Simulation summary

r²SCAN predicts that Ni₄AuN (space group C2/c) has an average Bader charge of Ni of 0.40 e, an average Bader charge of Au of -0.44 e and an average Bader charge of N of -1.14 e.
r²SCAN gives ErMn₂Si₂ (space group I4/mmm) (remark: 4f moments left out) a highest magnetic moment on any atom of 2.35 μB, a μ_0M_s of 0.00 T, a magnitude of the spin polarization at the Fermi level of 0.00 % and a ferromagnetic stabilization energy relative to the lowest competing magnetic order of -31 meV per magnetic atom. In the lab, it shows an ordered moment of 8.9 μB (for Er, 1.8 K, neutron powder diffraction).
r²SCAN predicts that Ba2Cu2Al3 (space group C2/m) has an optical reflectivity R at 450 nm of 53 %, an optical reflectivity R at 550 nm of 52 %, an optical reflectivity R at 633 nm of 51 % and an optical reflectivity R at 650 nm of 51 %.
HSE gives Cu₂CdO₄ (space group I4₁/a) a computed E_g (direct) of 1.679 eV.
r2SCAN+rVV10 gives a-Hf₀.₅₈Al₀.₄₂O₁.₇₉ (remark: a learned potential made the glass; this method failed its lab check; its conductivities tend to be low) a κ_AF at 100 K of 0.377 W/(m·K), a κ_AF at 150 K of 0.557 W/(m·K), a κ_AF at 200 K of 0.704 W/(m·K), a κ_AF at 250 K of 0.816 W/(m·K), a κ_AF at 400 K of 1.00 W/(m·K) and a κ_AF at 500 K of 1.07 W/(m·K).
GGA-PBEsol gives V₃Mo₂Ru (space group Cmmm) a min. optical phonon freq. at Γ (imag. as negative) of 147.7 cm⁻¹.
r2SCAN+U gives Ba2InMoO6 (space group I4/mmm) an E above hull of 0.0 meV per atom and a mass per unit volume of 6.82 g/cm3.
r²SCAN predicts that La₂Ir₅Ge₄ (space group Fmmm) has a per-atom electron population of the occupied La(5d) states of 2.0, a lanthanum 5d band centre (filled states only, Fermi level at zero) of -3.07 eV, a per-atom electron population of the occupied La(4f) states of 0.2, a lanthanum 4f band centre (filled states only, Fermi level at zero) of -2.15 eV, a per-atom electron population of the occupied Ir(5d) states of 8.1 and an iridium 5d band centre (filled states only, Fermi level at zero) of -3.18 eV.
PET-OMat-S (machine-learned potential) gives VMoF₆ (space group R-3) a min. optical phonon freq. at Γ (imag. as negative) of 101.1 cm⁻¹.
GGA-PBEsol predicts that the (101) BaAlGe₃ surface (space group I4mm) has a surface formation energy of 0.71 J/m^2.
r²SCAN predicts that ZnSO₄ (space group Cmcm) has a m_e* of 0.44 mₑ.
r²SCAN predicts that LaBSe₃ (space group P2₁/c) has a formation energy per atom of -1.21 eV atom⁻¹.
r²SCAN gives La₄RuZn (space group C2/c) a colour parameter L* of 77, an a* of -1, a CIELAB b* of 2 and a chroma in the CIE L*a*b* colour space of 3.
r2SCAN+rVV10 with HSE06 band edges predicts that a F-for-O substitution (FO) in C₆H₇NO₂S (space group Pc) (site at 0.65 0.28 0.61, multiplicity 2, Wyckoff letter a) has a transition level ε(+/-) measured from the VBM of 2.02 eV and a transition level ε(+/-) measured down from the CBM of 2.90 eV.
HSE06+SOC gives conduction electrons in wolframite-type InNbO₄ a maximum power factor divided by relaxation time at room temperature of 17 ×10¹⁰ W/(m K² s), a maximum power factor divided by relaxation time at 600 K of 36 ×10¹⁰ W/(m K² s) and a maximum power factor divided by relaxation time at 900 K of 48 ×10¹⁰ W/(m K² s).
r²SCAN predicts that the (100) Ca₂Rh₄ZnGa₃ surface (space group P-4m2) (terminated by CaRh₂ZnGa over CaRh₂Ga₂) has an electron work function of 3.99 eV.
r2SCAN+rVV10 predicts that Ba₂La₂Se₅ (space group Cmce) (300 K) has a lattice thermal conductivity κ_L of an individual 100 nm crystallite along the a axis of 1.0 W/(m·K), a lattice thermal conductivity along the b axis within a single 100 nm grain of 0.98 W/(m·K) and a grain-interior phonon thermal conductivity parallel to c at 100 nm grain size of 1.2 W/(m·K).
r2SCAN+rVV10 predicts that C₁₀H₈O₃ (space group P-1) has a volume of 8.9 Å³ per atom. In experiments on it, the volume is 9.36 Å³/atom (100 K, diffraction).
r²SCAN predicts that the HfGe₂/GaAs(110) interface has an energy per unit interface area of 0.693 J/m^2.
r2SCAN+rVV10 predicts that ZnMoO4 (space group C2/c) has a shear modulus of 36.4 GPa, a Young's modulus of elasticity of 92.1 GPa, a Poisson's ratio of 0.27, a mass per unit volume of 5.34 g/cm3, a bulk modulus of 41.5 GPa and a universal anisotropy index A^U of 3.1. Experimentally, ZnMoO4 (P-1) has a density of 4.34 g/cm³.
r2SCAN+SOC predicts that p-type carriers in Na₂SnO₃ (space group C2/c) (remark: The holes are so heavy that they may hop rather than move in bands, which the calculation assumes) has a maximum power factor divided by relaxation time at 600 K of 13 ×10¹⁰ W/(m K² s).
Boltzmann equation in PET-MAD, on a structure that the potential relaxed and DFT didn't gives Al₂Ti₂SiO₉ (space group Cc) (temperature: 300) an isotropic average of the lattice thermal conductivity κ_l at room temperature from MLP-based BTE calculations of 6.12 W/(m·K), a highest principal lattice thermal conductivity at room temperature from the Peierls–Boltzmann equation with a machine-learned force field of 6.34 W/(m·K), a smallest principal value of the MLIP-based BTE lattice thermal conductivity tensor at room temperature of 5.67 W/(m·K), a κ_ph anisotropy ratio (max/min, 300 K, MLFF + BTE) of 1.12, a MLIP-BTE average phonon linewidth normalized by frequency at room temperature of 1.94 % and a relative coherence contribution to the lattice thermal conductivity at room temperature (BTE, machine-learned potential) of 16.90 %.
r²SCAN predicts that BaLu₂S₄ (space group Pnma) has a stiffness matrix element C11 of 113 GPa, a stiffness matrix element C12 of 35.4 GPa, a stiffness matrix element C13 of 43.4 GPa, a stiffness matrix element C22 of 128 GPa, a stiffness matrix element C23 of 48.4 GPa and a stiffness matrix element C33 of 122 GPa.
r²SCAN predicts that Ca₂Ag₅ (space group Ibam) has a formation energy per atom of -0.21 eV atom⁻¹.
r²SCAN predicts that NpCr2Si2 (space group I4/mmm) has a smallest silicon–silicon separation d_min of 2.36 Å, a d_NN(Cr–Si) of 2.47 Å and a d_NN(Np–Si) of 3.08 Å.
r²SCAN gives LuNbO₄ (space group P2/c) a m_e* (DOS) of 4.6 mₑ, a 300 K effective density of conduction-band states N_C of 2.5e+20 per cm³, an energy distance from the lowest conduction band to the next of 0.14 eV, a hole effective mass m_h* of 2.3 mₑ, a density-of-states mass m_d* for holes of 2.3 mₑ and an effective valence band density of states (300 K) of 9e+19 per cm³.
r²SCAN gives Ni₃RhPt₃ (space group R-3) a computed electronic band gap E_g with SOC included of 0.00 eV.
r²SCAN gives rock salt ScN a mass per unit volume of 4.30 g/cm3 and an E_coh of 6.59 eV atom⁻¹. Experimentally, it has a density of 4.21 g/cm³ (cubic, theoretical (fully dense) density) and a cohesive energy of 6.7 eV per atom (rock-salt).
r2SCAN+rVV10 predicts that a tetragonal TiAl₃(112)/monoclinic Al₂O₃(100) stack (remark: this method failed a lab check: work of separation) has a W_sep of 0.54 J/m^2.
r²SCAN gives NbV₂CN₂ (space group Amm2) (constrained to the NbMo₂CN₂ lattice) an intrinsic resistivity at 300 K of 76.4 uOhm cm.
r²SCAN gives LiCaAs (space group Pnma) an average Bader charge of Li of 0.85 e, an average Bader charge of Ca of 1.40 e and an average Bader charge of As of -2.25 e.
r²SCAN predicts that KNaNpO₃ (space group P2₁/m) has a m_e* of 8.10 mₑ.